DFT results

Within r²SCAN, Sr2MgIn in P4/mmm, no. 123 is found to have an atomic volume of 34.5 Å^3/atom.
Zr3Au2In in P4/mmm, no. 123 was studied in GGA-PBEsol, where its atomic volume equals 19.7 Å^3/atom.
Within AM05, wurtzite aluminum arsenide in P63mc, no. 186 is found to have an atomic volume of 23.0 Å^3/atom. In the lab, AlAs (F-43m) shows a volume of 22.67 Å³/atom (diffraction).
Sc3Hf4NbN8 in P4/mmm, no. 123 was studied in r²SCAN, where its atomic volume equals 11.3 Å^3/atom.
Within GGA-PBEsol, Co3GeSi in Cmcm (-1.6% biaxial strain in the (001) plane) is found to have an atomic volume of 11.5 Å^3/atom.
Ag12Sn3Au in Fmm2, no. 42 was studied in GGA-PBEsol, where its atomic volume equals 17.8 Å^3/atom.
Within GGA-PBEsol, CaCuZn4 in P-6m2, no. 187 is found to have an atomic volume of 16.2 Å^3/atom.
Within MACE-MPA-0 (machine-learned potential), ScRh2Ga in Cmcm, no. 63 is found to have an atomic volume of 15.8 Å^3/atom.